First-principles data

1. Ba3SiO (space group Pnma): HSE06 calculated direct gap Eg^dir 0.60 eV, calculated band gap including spin-orbit coupling 0.59 eV [experimental value: band gap 0.62 eV (orthorhombic inverse perovskite, ceramic, 300 K, diffuse reflectance)]
2. AsTeBr (space group R3m): HSE06+D3 calculated direct gap Eg^dir 1.51 eV, calculated band gap including spin-orbit coupling 1.23 eV, crystal density 5.72 g/cm^3, E_compound − E_competing phases 7 meV atom⁻¹
3. NaAlP2O7 (space group P2_1/c): HSE06 calculated direct gap Eg^dir 7.46 eV, calculated band gap including spin-orbit coupling 7.46 eV
4. Rb3Sc3NpS8 (space group R-3m): r²SCAN+rVV10 calculated direct gap Eg^dir 1.02 eV, calculated band gap including spin-orbit coupling 1.27 eV
5. Sb2AsS2 (space group C2/m): HSE06+D3 calculated direct gap Eg^dir 0.58 eV, calculated band gap including spin-orbit coupling 0.35 eV, crystal density 5.65 g/cm^3, E_compound − E_competing phases -11 meV atom⁻¹ [experimental value: density 5.21 g/cm³ (pääkkönenite, X-ray density)]
6. C3H12BN (space group P2_1/c): HSE06 calculated direct gap Eg^dir 7.63 eV, calculated band gap including spin-orbit coupling 7.63 eV
7. RbZn4P3 (space group P4/mmm): HSE06 calculated direct gap Eg^dir 0.98 eV, calculated band gap including spin-orbit coupling 0.96 eV
8. Al2O3 (space group C2/m): HSE06 calculated direct gap Eg^dir 6.58 eV, calculated band gap including spin-orbit coupling 6.58 eV [experimental value: band gap 7.4 eV (θ); Al2O3 (α, R-3c): band gap 8.8 eV (300 K)]
9. KNaTeF6 (space group P312): HSE06 calculated direct gap Eg^dir 5.29 eV, calculated band gap including spin-orbit coupling 5.09 eV, calculated minimum vertical band gap in the presence of SOC 5.16 eV
10. C18H20Cl6N2O2Pt (space group P-1): HSE06 calculated direct gap Eg^dir 3.38 eV, calculated band gap including spin-orbit coupling 3.38 eV, calculated minimum vertical band gap in the presence of SOC 3.42 eV
11. MgZn2S3 (space group Cc): HSE06 calculated direct gap Eg^dir 3.73 eV
12. GdNiO2 (space group C2/m): r²SCAN+U calculated direct gap Eg^dir 2.36 eV
13. WOI3 (space group P42/mnm): HSE06 calculated direct gap Eg^dir 1.12 eV
14. chalcopyrite AgInTe2, at the r2SCAN+rVV10 geometry: PBE0 calculated direct gap Eg^dir 1.57 eV [experimental value: smallest direct gap 1.12 eV (300 K, absorption)]
15. C11H12CuMoN2O9P2 (space group P-1): HSE06 calculated direct gap Eg^dir 3.72 eV
16. Co2SiO4 (space group Imma): HSE06 calculated direct gap Eg^dir 3.84 eV
17. zircon ScVO4: HSE06 calculated direct gap Eg^dir 4.16 eV, calculated band gap including spin-orbit coupling 4.16 eV [experimental value: optical gap 3.49 eV (77 K, lowest band of the luminescence excitation spectrum)]
18. MgVSiO4 (space group Cmcm): HSE06 calculated direct gap Eg^dir 2.91 eV
19. CuGaP2Cl4 (space group Ccce): HSE06 calculated direct gap Eg^dir 4.20 eV, calculated band gap including spin-orbit coupling 4.17 eV
20. Be2MnCl6 (space group C2/c): r²SCAN+U calculated direct gap Eg^dir 5.05 eV
21. PbTiO4 (space group I4_1md): HSE06 calculated direct gap Eg^dir 2.69 eV, calculated band gap including spin-orbit coupling 2.71 eV, crystal density 7.37 g/cm^3, E_compound − E_competing phases 91 meV atom⁻¹
22. Ta2Mo2O11 (space group R-3m): GW (G0W0@r²SCAN) calculated direct gap Eg^dir 4.58 eV, quasiparticle renormalization factor Z at the VBM 0.74, quasiparticle weight at the conduction band minimum 0.80, calculated band gap including spin-orbit coupling 4.43 eV, calculated minimum vertical band gap in the presence of SOC 4.45 eV
23. Mg2CdO3 (space group P-3m1): HSE06 calculated direct gap Eg^dir 3.83 eV, crystal density 5.49 g/cm^3, E_compound − E_competing phases 55 meV atom⁻¹
24. Na2CaAsF (space group P4/mmm): HSE06 calculated direct gap Eg^dir 1.99 eV, calculated band gap including spin-orbit coupling 1.83 eV
25. FrGaO2 (space group Ima2): HSE06 calculated direct gap Eg^dir 4.51 eV, calculated band gap including spin-orbit coupling 4.46 eV, calculated minimum vertical band gap in the presence of SOC 4.46 eV
26. Ba2ZnBi2 (space group Ibam): HSE06 calculated direct gap Eg^dir 0.82 eV, calculated band gap including spin-orbit coupling 0.00 eV
27. Cu3Sc2(SeO3)6 (space group P21/c): HSE06 calculated direct gap Eg^dir 3.40 eV
28. RbBiMo2O8 (space group P-3m1): HSE06 calculated direct gap Eg^dir 4.70 eV, calculated band gap including spin-orbit coupling 4.07 eV
29. 3R-MoS2: vdW-DF-cx calculated direct gap Eg^dir 1.77 eV
30. LiCu3TiSe4 (space group P-43m): HSE06 calculated direct gap Eg^dir 2.68 eV, calculated band gap including spin-orbit coupling 2.20 eV [experimental value: band gap 1.86 eV (powder, diffuse reflectance)]
31. Cs4Au2O (space group C2/m): HSE06 calculated direct gap Eg^dir 1.86 eV, calculated band gap including spin-orbit coupling 1.66 eV, calculated minimum vertical band gap in the presence of SOC 1.83 eV
32. InO (space group I4/mmm): HSE06 calculated direct gap Eg^dir 1.64 eV, calculated band gap including spin-orbit coupling 1.64 eV